First-principles data

crystal; symmetry; method; remark; result; measured
Tm2TeS2; P-3m1, no. 164; HSE06 hybrid DFT; 4f levels left out; computed least direct gap 2.98 eV; -
Rb3As7; P2_1/m, no. 11; HSE06 hybrid DFT; -; computed least direct gap 2.05 eV; -
ZnC2N4H2; Pnnm, no. 58; r2SCAN+rVV10; -; computed least direct gap 3.60 eV; -
KBa2NPo; Pmc2_1, no. 26; HSE06 hybrid DFT; -; computed least direct gap 0.91 eV; -
AgCuZrS3; Pmma, no. 51; HSE06 hybrid DFT; -; "computed least direct gap 1.08 eV; density 4.95 g/cm³; energy above competing phases 12 meV/atom"; -
AgHg2GaSe4; I-42m; HSE06 hybrid DFT; -; computed least direct gap 0.60 eV; -
Li2BeGeO4; I-4; HSE06 hybrid DFT; -; computed least direct gap 6.53 eV; -
LaI3; Cmcm, no. 63; HSE06+D3; -; "computed least direct gap 2.74 eV; computed band gap with spin-orbit coupling 2.14 eV; density 5.89 g/cm³; energy above competing phases -201 meV/atom"; band gap = 3.3 eV, density = 5.63 g/cm³